formula  space group  system  functional  remark  result  expt.
Al(OH)2Br·2H2O  C2/c  holes  r²SCAN + SOC  The holes are so heavy that they may hop rather than move in bands, which the calculation assumes  thermopower S with 1e+18 carriers/cm³ at 900 K 865 μV/K; thermopower S with 1e+19 carriers/cm³ at 900 K 666 μV/K; thermopower S with 1e+20 carriers/cm³ at 900 K 468 μV/K; thermopower S with 1e+21 carriers/cm³ at 900 K 270 μV/K  -
Ga<sub>4</sub>Pt<sub>3</sub>PdLa<sub>2</sub>  P-4m2  -  r2SCAN meta-GGA  -  volume-normalized absorption cross section of a small nanosphere in water (400–700 nm) 24 μm²/μm³; volume-normalized absorption cross section of a small nanosphere in water (700–1350 nm) 5.8 μm²/μm³  -
Sn<sub>3</sub>AlPd<sub>4</sub>Ca<sub>2</sub>  P-4m2  -  r2SCAN meta-GGA  -  V<sub>zz</sub> at the Ca nucleus 0.78 ×10²¹ V/m²; Ca-site field-gradient asymmetry parameter 0.49; Ca NQCC (absolute value) 0.767 MHz; frequency of the uppermost Ca NQR line 0.160 MHz; V<sub>zz</sub> at the Al nucleus -0.87 ×10²¹ V/m²; Al-site field-gradient asymmetry parameter 0.00  -
BiCoZr  F-43m  uniaxially strained by -2% along [110]  PET-MAD-S 1.6 (machine-learned potential)  -  directionally averaged lattice thermal conductivity κ<sub>L</sub> at 300 K 15.50 W/m·K; directionally averaged lattice thermal conductivity at 300 K without isotope scattering 15.75 W/m·K  unstrained BiCoZr (F-43m): thermal conductivity 8.9 W/(m K) (polycrystal, 295 K, less the electrons' part, laser flash)
NbKS<sub>2</sub>  P6<sub>3</sub>/mmc  holes  r²SCAN + SOC  The undoped crystal's own electrons and holes change the coefficient by 10 μV/K or more up to 10¹⁸ per cm³ at 900 K, and the second set's often at heavier doping and lower temperature too. Those values hang on the gap, and on giving electrons and holes the same relaxation time. r2SCAN usually makes a gap too narrow. HSE06 gives these bands a gap of 1.29 eV  largest ratio of power factor to scattering time at 900 K 33 ×10¹⁰ W/(m K² s)  -
GaNb<sub>2</sub>Sb<sub>3</sub>  P-4m2  -  r2SCAN meta-GGA  -  interband part of Im ε(ω) at a photon energy of 3 eV 24; interband part of Im ε(ω) at a photon energy of 5 eV 18  -
NbTiO<sub>4</sub>  I4<sub>1</sub>md  -  r²SCAN+U shifted to the HSE06 gap  -  theoretical E<sub>onset</sub> − E<sub>g</sub> 0.24 eV; direct absorption edge (α = 10 μm⁻¹) 2.22 eV; α<sub>dir</sub>(589 nm) 1.6 per μm; ideal PCE at 0.5 μm absorber thickness (direct transitions only) 22.6 %  -
NiBa<sub>3</sub>Sb<sub>2</sub>O<sub>9</sub>  P-3m1  -  r²SCAN+U  -  Weiss constant θ -73 K  -
Mg2Co2P  P4/mbm  -  r2SCAN meta-GGA  -  resistivity–mean free path product along the worst axis 48.6 ×10⁻¹⁶ Ω m²  -
Sn<sub>4</sub>PdIr<sub>3</sub>Sr<sub>2</sub>  P-4m2  -  r2SCAN meta-GGA  -  mean Bader basin volume V<sub>Bader</sub> of Sr 18.8 Å^3; mean Bader basin volume V<sub>Bader</sub> of Ir 27.6 Å^3; mean Bader basin volume V<sub>Bader</sub> of Pd 21.9 Å^3; mean Bader basin volume V<sub>Bader</sub> of Sn 20.9 Å^3  -
SiBaON glass (34.4 at.% Si, 6.1 at.% Ba, 28.6 at.% O and 30.9 at.% N)  -  -  r²SCAN+rVV10  a learned potential made the glass  specific heat capacity in the harmonic approximation at 500 K 0.735 J g⁻¹ K⁻¹; specific heat capacity in the harmonic approximation at 600 K 0.783 J g⁻¹ K⁻¹  -
AlGaLaCa  F-43m  -  r2SCAN meta-GGA  -  ⟨q<sub>Bader</sub>⟩(Ca) 1.30 e; ⟨q<sub>Bader</sub>⟩(La) 1.15 e; ⟨q<sub>Bader</sub>⟩(Ga) -1.24 e; ⟨q<sub>Bader</sub>⟩(Al) -1.21 e  -
CaTa3NbO11  P6322  -  a hybrid's calculation of manganese's light (HSE06 ΔSCF on r²SCAN+U's structure, scaled to measurement)  -  emission energy E<sub>em</sub> of Mn²⁺ 1.976 eV  -
Cu3Au-type Pt<sub>3</sub>Cr  -  -  r²SCAN+SOC  -  DOS within ~0.2 eV of E<sub>F</sub> 1.204 states/eV per atom; largest atomic spin magnetic moment 3.210 μB; maximum absolute site-resolved orbital moment m<sub>orb</sub> 0.151 μB  ordered moment 2.22 μB (for Cr, 300 K, ordered alloy)
C<sub>18</sub>H<sub>14</sub>N<sub>2</sub>O<sub>2</sub>Se<sub>2</sub>  P2<sub>1</sub>/c  -  rVV10  -  E<sub>form</sub> -0.10 eV/atom  -
Al<sub>4</sub>Cu<sub>2</sub>Ni<sub>3</sub>Pt  P3m1  (11-20) surface, 6.0 Å thick  DFT-LDA  doubtful: it includes the strain energy of another functional's geometry  specific surface energy 1.97 J m⁻²  -
Bi2Se2IBr  P3m1  -  r²SCAN+rVV10  -  ab-plane hole mass 1.4 m0; m*<sub>h</sub>,∥c 3.4 m0  -
Ta<sub>3</sub>Zr<sub>2</sub>Ge<sub>4</sub>  Pnma  (011) surface  r2SCAN meta-GGA  -  specific surface energy 1.92 J m⁻²  -
Zr3NiPd3As4  Pm  -  r2SCAN meta-GGA  -  mean atomic volume 17.8 Å3/atom  -
Ga<sub>2</sub>Co<sub>4</sub>MnV  R-3m  neutral point defect Co<sub>V</sub>, supercell size: 32 atoms  PBEsol+DMFT  -  largest local d moment surviving at long times in the paramagnet 3.435 μB; largest instantaneous d-electron local moment 3.616 μB  -
NpMnNa<sub>2</sub>S<sub>4</sub>  P2/m  -  r2SCAN meta-GGA  -  m<sub>h</sub>* (∥ b) 0.87 m0; hole effective mass along [101] 1.5 m0  -
RbGeP  R3m  -  DFT (PBEsol)  -  E<sub>form</sub> -0.26 eV/atom  -
HgCd3S4  P-43m  N on S's site, in the growth that favours it most  r²SCAN+rVV10 with HSE06 band edges  further charges may be stable  ΔH<sub>f</sub> (E<sub>F</sub> = E<sub>VBM</sub> + E<sub>g</sub>/2) 4.04 eV  -
film of Fm-3m Ar (100) on P4/mbm KAlF<sub>4</sub> (001)  -  -  r²SCAN+rVV10  -  work of separation per unit area 0.109 J m⁻²; minimum atom–atom distance between film and substrate 3.82 Å; interfacial dipole 0.00196 eV  -